Laboratory data

[lab-measured] TlFeI3 (Pnma, 20 atoms per cell, diffraction): volume of the conventional unit cell = 675.5 Å³
[lab-measured] Li (P63/mmc, 2 atoms per cell, 78 K, diffraction): volume of the conventional unit cell = 42.69 Å³
[lab-measured] BaRuO3 (P63/mmc, Z = 6, diffraction): volume of the conventional unit cell = 397.1 Å³
[lab-measured] GdCo9Si4 (I4/mcm, Z = 4, polycrystal, 295 K, powder X-ray diffraction): volume of the conventional unit cell = 692.2 Å³
[lab-measured] SrFeAsF (tetragonal ZrCuSiAs-type, P4/nmm, 8 atoms per cell, 300 K, powder XRD): volume of the conventional unit cell = 143.5 Å³
[lab-measured] KC3O3N9H4 (P-1, 80 atoms per cell, 200 K, diffraction): volume of the conventional unit cell = 937.8 Å³
[lab-measured] CeH3CSO7 (P41, 52 atoms per cell, 293 K, diffraction): volume of the conventional unit cell = 576.1 Å³
[lab-measured] Mg17Eu2 (Ni17Th2 type, P63/mmc, 38 atoms per cell): volume of the conventional unit cell = 984.4 Å³